With hybrid DFT (HSE06), we obtain for triclinic KGdCl4 (P-1) a computed least direct gap of 5.85 eV.

Calculations on monoclinic C6H8CuIN2 (P2_1/c) with hybrid DFT (HSE06) yield a computed least direct gap of 2.23 eV, a computed band gap with spin-orbit coupling of 1.69 eV and a computed least direct gap with spin-orbit coupling of 2.15 eV.

With hybrid DFT (HSE06), we obtain for triclinic RbSb2(PO4)(SO4)2 (P-1) a computed least direct gap of 5.65 eV, a computed band gap with spin-orbit coupling of 5.52 eV and a computed least direct gap with spin-orbit coupling of 5.58 eV.

Calculations on monoclinic Rb2ThMo3O12 (C2/c) with r2SCANh yield a computed least direct gap of 4.91 eV, a computed band gap with spin-orbit coupling of 4.90 eV, a density of 4.95 g/cm³ and an energy above competing phases of -6 meV/atom. In the lab, Rb2ThMo3O12 (monoclinic) shows a density of 4.99 g/cm³ (single crystal).

Calculations on rhombohedral AlCr3VS8 (R3m) with hybrid DFT (HSE06) yield a computed least direct gap of 1.47 eV.

Calculations on orthorhombic C5H8ClNO3 (P2_12_12_1) with hybrid DFT (HSE06) yield a computed least direct gap of 6.16 eV and a computed band gap with spin-orbit coupling of 6.03 eV.

With DFT (r2SCAN), we obtain for Cs3KTe2O8 (P-3m1) a computed least direct gap of 3.75 eV and a computed band gap with spin-orbit coupling of 3.72 eV.

With hybrid DFT (HSE06), we obtain for Ca2AlSiAs (P63/mmc) a computed least direct gap of 0.99 eV, a density of 2.82 g/cm³ and an energy above competing phases of 67 meV/atom.

With hybrid DFT (HSE06), we obtain for plagionite (Pb5Sb8S17) a computed least direct gap of 2.04 eV and a computed band gap with spin-orbit coupling of 1.86 eV. As measured, it has a band gap of 1.53 eV (powder, diffuse reflectance absorption edge).

With r2SCAN+U, we obtain for post-perovskite Fe2O3 (Cmcm) a computed least direct gap of 1.89 eV. In the lab, Fe2O3 (corundum, R-3c) shows a smallest direct gap of 2.58 eV (photoelectrochemical spectral response).

With hybrid DFT (HSE06), we obtain for monoclinic As2SeS2 (P2_1/c) a computed least direct gap of 1.96 eV and a computed band gap with spin-orbit coupling of 1.83 eV. Experimentally, As2SeS2 (amorphous) has an optical gap of 2.1 eV.

With hybrid DFT (HSE06), we obtain for tetragonal K2HgZnH4 (I-42m) a computed least direct gap of 3.93 eV and a computed band gap with spin-orbit coupling of 3.43 eV.

With DFT (r2SCAN), we obtain for Li2MgSnS4 (I-4) a computed least direct gap of 3.01 eV and a computed band gap with spin-orbit coupling of 2.99 eV.

With GW (G0W0@r2SCAN), we obtain for ZnAl2Te4 (I-4) a computed least direct gap of 3.03 eV, a quasiparticle weight at valence top of 0.78, a quasiparticle weight at conduction bottom of 0.80, a computed band gap with spin-orbit coupling of 2.68 eV and a computed least direct gap with spin-orbit coupling of 2.77 eV.

Calculations on stannite-type Cu2CdGeTe4 with hybrid DFT (HSE06) yield a computed least direct gap of 0.75 eV, a computed band gap with spin-orbit coupling of 0.51 eV, a density of 5.91 g/cm³ and an energy above competing phases of -5 meV/atom. Experiment gives it a density of 6.05 g/cm³ (tetragonal).

Calculations on triclinic C22H32S4 (P-1) with hybrid DFT (HSE06) yield a computed least direct gap of 2.70 eV and a computed band gap with spin-orbit coupling of 2.56 eV.